Crystal, Space group, System, Theory, Remark, Result, lab value
Fe₂Pt₉Ru, "P4/mmm, No. 123", -, r2SCAN, -, volume 14.8 Å³/atom, -
BiIn₄PSb₂, "R3m, No. 160", -, PBEsol, -, density of states within about 0.2 eV of the Fermi level 0.080 states/eV per atom, -
Zn3InAlSe6, R3, -1.5% biaxial strain in the (0001) plane, MACE-MPA-0 (machine-learned potential), -, "energy relative to the unstrained cell 3.459 meV/atom; mean in-plane stress, positive in tension -1.469 GPa", -
Sc2SnTe, I41/amd, -, r²SCAN+rVV10, -, interband ε2 (0.5 eV) 16; interband ε2 (0.75 eV) 19; interband ε2 (1 eV) 21; interband ε2 (1.25 eV) 21; interband ε2 (1.5 eV) 18; interband ε2 (2 eV) 14, -
Mn3Ir, P63/mmc, -, r2SCAN, -, vibrational free energy (50 K) 31 meV/atom; vibrational free energy (100 K) 28 meV/atom; vibrational free energy (200 K) 10 meV/atom; vibrational free energy (298 K) -18 meV/atom; vibrational free energy (600 K) -149 meV/atom; vibrational free energy (1000 K) -381 meV/atom, -
CaMg14TiO16, Pmmm, -, HSE06, -, calculated band gap 1.40 eV, -
melt-quenched amorphous Hf₀.₆₇Al₀.₁₈La₀.₁₅O₁.₈₃₅, -, -, r²SCAN+rVV10, a learned potential made the glass; this method failed its lab check; its conductivities tend to be low, Allen-Feldman thermal conductivity (100 K) 0.392 W/(m K); Allen-Feldman thermal conductivity (150 K) 0.542 W/(m K); Allen-Feldman thermal conductivity (200 K) 0.659 W/(m K); Allen-Feldman thermal conductivity (250 K) 0.744 W/(m K); Allen-Feldman thermal conductivity (400 K) 0.883 W/(m K); Allen-Feldman thermal conductivity (500 K) 0.926 W/(m K), -
FeNi₂Ti, "I4/mmm, No. 139", same cell size and shape as TiFePt₂, WC, doubtful, calculated band gap 0.00 eV, -
Ce₃K₄PmS₈, "R-3m, No. 166", -, HSE06, 4f levels left out, calculated band gap 2.90 eV, -
Sr-åkermanite (MgO₇Si₂Sr₂), "P-42₁m, No. 113", -, BLYP, -, lattice constant a 8.142 Å; lattice constant c 5.274 Å, "a = 8.011, c = 5.164 Å (295 K, powder XRD)"
Cl₇H₁₅N₆Ta₂, "Cmcm, No. 63", -, r²SCAN+rVV10, -, electron density of states mass 2.6 m_e; effective density of conduction states at 300 K 1e+20 per cm³; distance to the next conduction band 0.06 eV; hole mass 4.0 m_e; hole density of states mass 8.4 m_e; effective density of valence states at 300 K 6.1e+20 per cm³, -
"Pm-3m LaCd(110) on Pnma CaZrO3(010), fit 2", -, -, r²SCAN+rVV10, this method failed a lab check: work of separation, work of separation 1.53 J/m², -
NH₄NaPO₃F·H₂O, "Pc, No. 7", -, r²SCAN and r²SCAN+rVV10, -, highest polar longitudinal frequency 3613 cm-1, -
Mo₂S₂Sb, "P2₁/m, No. 11", -, r2SCAN, -, mean Bader basin volume (Mo) 14.1 Å³; mean Bader basin volume (Sb) 25.9 Å³; mean Bader basin volume (S) 20.9 Å³, -
BaCa₁₄Mg, "Amm2, No. 38", "(100) slab, terminated by 4 Ca over Ca", r2SCAN, -, work function 3.03 eV, -
Br₅IInRb₂Sc, "P1, No. 1", -, r2SCAN, -, volume 38.0 Å³/atom, -
CrH₂C₄PO₄, "Cmce, No. 64", -, r²SCAN+rVV10, -, formation energy -0.60 eV/atom, -
Nb₂Se₈VW, "Pmm2, No. 25", -, r²SCAN+rVV10, doubtful, net magnetic moment 0.20 μB/atom, -
PdPt₂Zn, "Cmmm, No. 65", -, r2SCAN, -, mean Bader charge (Pd) 0.06 e; mean Bader charge (Pt) -0.38 e; mean Bader charge (Zn) 0.71 e, -
BaCaO₆RuSr, "I-4, No. 82", -, PBEsol, -, volume 13.8 Å³/atom, -
tetragonal ZnGeP₂ (100) grown on orthorhombic SrBi₂Ta₂O₉ (100), -, -, r²SCAN+rVV10, -, shortest distance across 1.80 Å; interface dipole -0.76 eV, -
BiGaTeO6, P-31c, (10-10) surface, r2SCAN, -, surface energy 0.90 J/m2, -
Al₂RhRu, "P4/mmm, No. 123", -, r2SCAN, -, field gradient Vzz (Ru) -5.85 ×10²¹ V/m²; field gradient's asymmetry (Ru) 0.00; quadrupole coupling size (Ru) 65.1 MHz; highest NQR line (Ru) 19.5 MHz; field gradient Vzz (Rh) 5.32 ×10²¹ V/m²; field gradient's asymmetry (Rh) 0.00, -
Au₂NbPd₂, "C2/m, No. 12", -, r2SCAN, -, elastic constant (C46) -0.8 GPa, -
tetragonal double perovskite Ba₂O₆TaY, -, Ti atom occupying a Ta lattice site, r²SCAN with HSE06 band edges, -, emission width at 300 K (electron capture at charge 0) 0.69 eV, -
CuY₂Zn₂, "C2/m, No. 12", -, PBEsol, -, elastic Debye temperature 248.4 K, -
AsBrHg₃Se₄, "P6₃mc, No. 186", -, r²SCAN+rVV10, -, bulk modulus 31 GPa, -
AuGd₃O₆, "P-1, No. 2", -, r2SCAN, -, largest atomic moment 6.86 μB; magnetisation 0.00 T; lead of parallel spins over the best other order -4 meV per magnetic atom, -
CdSO₄·H₂O, "P2₁/c, No. 14", "O monovacancy, 4e Wyckoff site, (x, y, z) = (0.28, 0.1, 0.23)", r²SCAN with HSE06 band edges, further charges may be stable, transition level above valence band (+2/0) 2.48 eV; transition level below conduction band (+2/0) 3.14 eV, -
CuAl5Te8, C2, -, r²SCAN+rVV10, -, hole mass (along a) 0.36 m_e; hole mass (along b) 1.0 m_e; hole mass (along c) 5.1 m_e, -
GeMgN₂, "I-42d, No. 122", absolute temperature 600 K, r2SCAN, -, cubic forces at classical thermal displacements percent of harmonic 20; four phonon percent of heat carrying phonons scattering 4; tunnelling percent of conductivity 1, -
MgZr4Pd, P4/mmm, -, r2SCAN, -, unscreened plasma energy of free electrons 3.29 eV; least unscreened plasma energy over polarisations 2.71 eV; lowest plasmon 14.75 eV; plasmonic quality −ε1/ε2 at 633 nm 0.19; sunlight absorbed by an opaque piece 39 %; daylight through a 10 nm film 19 %, -